How well do first-principles methods describe ε-Cu3Sn (Pmmn)?

### Thermal expansion at 300 K
| source | value | notes |
|---|---|---|
| lab | 19 10⁻⁶/K | orthorhombic Cu3Ti type |
| r²SCAN, quasi-harmonic to first order | 19.3 10⁻⁶/K | calculated |
| r2SCAN | 19.2 10⁻⁶/K | calculated |

### Density
| source | value | notes |
|---|---|---|
| lab | 8.9 g/cm³ | orthorhombic Cu3Ti type |
| PBEsol | 9.269 g/cm³ | calculated |
| LDA | 9.574 g/cm³ | calculated |
| r²SCAN+rVV10 | 9.29 g/cm³ | calculated |
| r2SCAN | 9.153 g/cm³ | calculated |

### Young's modulus
| source | value | notes |
|---|---|---|
| lab | 108.3 GPa | 293 K, static compression test |
| lab | 123.2 GPa | ultrasonic pulse-echo |
| r²SCAN+rVV10 | 129 GPa | calculated |
| MACE-MPA-0 (machine-learned potential) | 96.01 GPa | calculated |
| r2SCAN | 121 GPa | calculated |
| PBEsol | 123 GPa | calculated |

### Poisson's ratio
| source | value | notes |
|---|---|---|
| lab | 0.33 | orthorhombic Cu3Ti type |
| lab | 0.32 | ultrasonic pulse-echo |
| MACE-MPA-0 (machine-learned potential) | 0.352 | calculated |
| r2SCAN | 0.34 | calculated |

### Shear modulus
| source | value | notes |
|---|---|---|
| lab | 41.69 GPa | 293 K, from Young's modulus and Poisson's ratio measured in compression |
| lab | 46.7 GPa | ultrasonic pulse-echo |
| r2SCAN | 45 GPa | calculated |
| MACE-MPA-0 (machine-learned potential) | 35.51 GPa | calculated |
| r²SCAN+rVV10 | 48 GPa | calculated |
| PBEsol | 46 GPa | calculated |

### Formation energy
| source | value | notes |
|---|---|---|
| lab | -32.8 kJ/mol, or -0.085 eV/atom | formation enthalpy, orthorhombic Cu3Ti type |
| HSE06 | -0.053 eV/atom | calculated |
| BEEF-vdW | 0.009 eV/atom | calculated |
| PET-OMAD-S (machine-learned potential) | -0.021 eV/atom | calculated |
| PBE | 0.005 eV/atom | calculated |
| r2SCAN | 0.032 eV/atom | calculated |
| PBEsol | -0.024 eV/atom | calculated |
| WC | 0.007 eV/atom | calculated |
| SevenNet-0 (machine-learned potential) | -0.003 eV/atom | calculated |
| PBE+rVV10L | -0.02 eV/atom | calculated |
| LDA | -0.012 eV/atom | calculated |
| PET-MAD-S 1.6 (machine-learned potential) | 0.028 eV/atom | calculated |
| PET-OMat-S (machine-learned potential) | -0.003 eV/atom | calculated |
| r²SCAN+rVV10 | 0.011 eV/atom | calculated |
| MACE-MPA-0 (machine-learned potential) | 0.005 eV/atom | calculated |

### Volume
| source | value | notes |
|---|---|---|
| lab | 14.05 Å³/atom | diffraction |
| PBE | 14.66 Å³/atom | calculated |
| LDA | 13.41 Å³/atom | calculated |
| r²SCAN+SOC | 14.02 Å³/atom | calculated |
| r2SCAN | 14.03 Å³/atom | calculated |
| optB86b-vdW | 14.28 Å³/atom | calculated |
| BEEF-vdW | 14.99 Å³/atom | calculated |
| optPBE-vdW | 14.92 Å³/atom | calculated |
| HSE06 | 14.42 Å³/atom | calculated |
| r²SCAN+rVV10 | 13.83 Å³/atom | calculated |
| HISS | 14.28 Å³/atom | calculated |
| PET-MAD-S 1.6 (machine-learned potential) | 14.02 Å³/atom | calculated |
| PET-OMat-S (machine-learned potential) | 14.47 Å³/atom | calculated |
| PBEsol | 13.85 Å³/atom | calculated |
| MACE-MPA-0 (machine-learned potential) | 14.43 Å³/atom | calculated |

### Heat capacity at 300 K
| source | value | notes |
|---|---|---|
| lab | 101 J/(mol K) | heat capacity, orthorhombic Cu3Ti type |
| r2SCAN | 101.2 J/(K mol Cu3Sn) | calculated |
| r²SCAN, quasi-harmonic to first order, at constant pressure, with the electrons' part, if any | 101.2 J/(K mol Cu3Sn) | calculated |

### Lattice thermal conductivity at 300 K
| source | value | notes |
|---|---|---|
| lab | 70.4 W/(m K) | thermal conductivity, orthorhombic Cu3Ti type |
| r2SCAN | 1.9 W/(m K) | calculated |

### Bulk modulus
| source | value | notes |
|---|---|---|
| lab | 113.8 GPa | ultrasonic pulse-echo |
| MACE-MPA-0 (machine-learned potential) | 108.2 GPa | calculated |
| PBEsol | 128.8 GPa | calculated |
| r2SCAN | 125 GPa | calculated |
| r²SCAN+D3(BJ) | 135 GPa | calculated |
| r²SCAN+rVV10 | 132 GPa | calculated |